Calculations on Mn7F18 [P-1] with r2SCAN+U yield a formation energy from the elements of -2.79 eV per atom.
With DFT-r2SCAN, we obtain for Cs2Na2Mg4As3P [I4mm] a theoretical minimum direct band gap of 1.351 eV.
With DFT-r2SCAN, we obtain for Ta8Mn [I4/mmm] a ρλ along the worst axis of 10.4 ×10⁻¹⁶ Ω m² and a current spin polarization of -22 %.
With r2SCAN + spin-orbit coupling, we obtain for CuZnGaSe3 [Cm] (remark: The undoped crystal's own electrons and holes change the coefficient by 10 μV/K or more up to 10¹⁸ per cm³ at 600 K and up to 10¹⁹ at 900 K, and the second set's often at heavier doping and lower temperature too. Those values, of which some even have their sign reversed, hang on the gap, and on giving electrons and holes the same relaxation time. r2SCAN usually makes a gap too narrow. HSE06 gives these bands a gap of 1.17 eV) an intrinsic Seebeck coefficient at 300 K with DOS scattering of -668 uV/K, an intrinsic Seebeck coefficient at 600 K with DOS scattering of -317 uV/K and an intrinsic Seebeck coefficient at 900 K with DOS scattering of -207 uV/K.
Calculations on monoclinic AlNbO4 [C2/m] with DFT-PBEsol yield a softest optical mode frequency at q = 0 (negative if unstable) of 120.2 cm^-1, an average κL at 300 K of 15.96 W m⁻¹ K⁻¹ and an isotopically pure lattice thermal conductivity κ_pure at 300 K, averaged over x, y and z of 15.97 W m⁻¹ K⁻¹. As measured, it has a thermal conductivity of 2 W/(m K) (polycrystal, 90.6% dense, 298 K, laser flash with DSC heat capacity).
With HISS, we obtain for a 2D sheet of Hf2PtS3Se3 a theoretical maximum gap around the Fermi energy of 2.070 eV and a theoretical E_LUMO − E_HOMO of 2.070 eV.
Calculations on K2TlInSe4 [I-4] with DFT-HSE06 yield a theoretical direct band gap of 1.68 eV, a theoretical energy gap including spin-orbit interaction of 1.64 eV and a theoretical spin-orbit-corrected direct band-gap energy of 1.64 eV.
With DFT-r2SCAN, we obtain for Y6RhZn5 [Cmmm] a formation energy from the elements of -0.48 eV per atom.
With a thermal average over PBEsol's bands (fitted to HSE06's), we obtain for WMoSe4 [P-6m2] (carriers: holes) a conductivity effective mass of holes from the HSE06 band structure of 0.750 m0.
With DFT-r2SCAN, we obtain for TlPaWO6 [Imma] an electron band mass of 0.97 m0.
Calculations on HgZnSe2 [Pmn21] (calculated at 300 K) with r2SCAN+rVV10 yield a median mean free path of heat carriers of 7.6 nm, a median vg of heat-carrying phonons of 1.4 km s⁻¹ and a median τ of heat-carrying phonons of 4.1 ps.
Calculations on Na2BaRuF8 [P2/m] with DFT-r2SCAN yield a convex hull distance ΔE_hull of 73 meV per atom, an atomization energy per atom of 4.33 eV per atom and a ρ_calc of 3.90 g/cm3.